Simulation summary

crystal & space group & theory & bulk modulus [GPa] & expt. \\
\hline
CdMgSSe & P$\bar{4}$m2 & GGA-PBEsol & 54 & - \\
Ba$_{3}$Zn$_{5}$Sc$_{2}$O$_{11}$ & F$\bar{4}$3m & r²SCAN & 114 & - \\
magnesium titanate (MgTiO$_{3}$) & I4/m & rigid-ion Morse (force field) & 76 & MgTiO3 (R-3): bulk modulus = 161 GPa (single crystal, high-pressure single-crystal X-ray diffraction) \\
La$_{3}$Sn$_{7}$ & Cmmm & r²SCAN & 55 & - \\
Cs$_{2}$MgTe$_{2}$ & Ibam & r²SCAN+rVV10 & 17 & - \\
CaLaZnSbO$_{6}$ & Cm & GGA-PBEsol & 144 & - \\
Tl2CeAg2Te4 (thallium cerium silver telluride) & C2/m & r²SCAN+rVV10 & 35 & - \\
NaZn(OH)3 & P42bc & r²SCAN & 41 & - \\
lanthanum magnesium titanate (La$_{2}$MgTiO$_{6}$) & P2$_{1}$/c & r²SCAN & 158 & - \\
Cr2AlC MAX phase & P63/mmc & r²SCAN & 167 & bulk modulus = 165 GPa (MAX phase) \\
NbCoB3 & Cmcm & r²SCAN & 302 & - \\
Na$_{3}$TeO$_{4}$Cl & P$\bar{4}$3m & GGA-PBEsol & 34 & - \\